First-principles data

formula & space group & measured & theory & Debye characteristic temperature [K] \\
\hline
layered perovskite Sr2RuO4 & I4/mmm & Debye temperature = 417 K (polycrystal, calorimetric, low-temperature limit, fit 4-12 K, relaxation calorimetry) & r2SCANh & 503 \\
marcasite-type RuSb$_{2}$ & - & Debye temperature = 359 K (single crystal, calorimetric, specific heat) & HSEsol & 395 \\